- Tl2CrO4 (Pnma, Z = 4, diffraction): conventional cell volume (experimental) 501.5 Å³
- Cs5Mo21S23 (P63/m, 98 atoms per cell, 293 K, diffraction): conventional cell volume (experimental) 2219 Å³
- Sn (βSn, I41/amd, 4 atoms per cell, in Ni-P-Sn multiphase sample, may dissolve Ni, XRD): conventional cell volume (experimental) 108.2 Å³
- Ce3Si6N11 (tetragonal, P4bm, 40 atoms per cell): conventional cell volume (experimental) 497.6 Å³
- Zn3N2 (cubic, Ia-3, Z = 16): conventional cell volume (experimental) 924 Å³
- BaPt2 (C15, Fd-3m, Z = 8): conventional cell volume (experimental) 501.9 Å³
- PdTe2 (CdI2 type (C6), P-3m1, 3 atoms per cell): conventional cell volume (experimental) 72.01 Å³
- K5Li2NdF10 (Pnma, 72 atoms per cell, diffraction): conventional cell volume (experimental) 1109 Å³
- GeO2 (trigonal, C8 type, P3121, 9 atoms per cell): conventional cell volume (experimental) 121.7 Å³
- Ta3Sn (A15, Pm-3n, Z = 2): conventional cell volume (experimental) 146.9 Å³
- HoSnRh (P-62m, 9 atoms per cell, diffraction): conventional cell volume (experimental) 185.9 Å³
- C11H10N2O (Cc, 96 atoms per cell, 273 K, diffraction): conventional cell volume (experimental) 872.3 Å³
- C3HN (C2/c, 60 atoms per cell, 153 K, diffraction): conventional cell volume (experimental) 809.9 Å³
- MnC6ON8H10 (P-1, 52 atoms per cell, 100 K, diffraction): conventional cell volume (experimental) 530.1 Å³
- Co2MnSi (L21, Fm-3m, Z = 4): conventional cell volume (experimental) 182.3 Å³
- GdRu3B2 (hexagonal CeCo3B2 type, P6/mmm, 6 atoms per cell): conventional cell volume (experimental) 79.29 Å³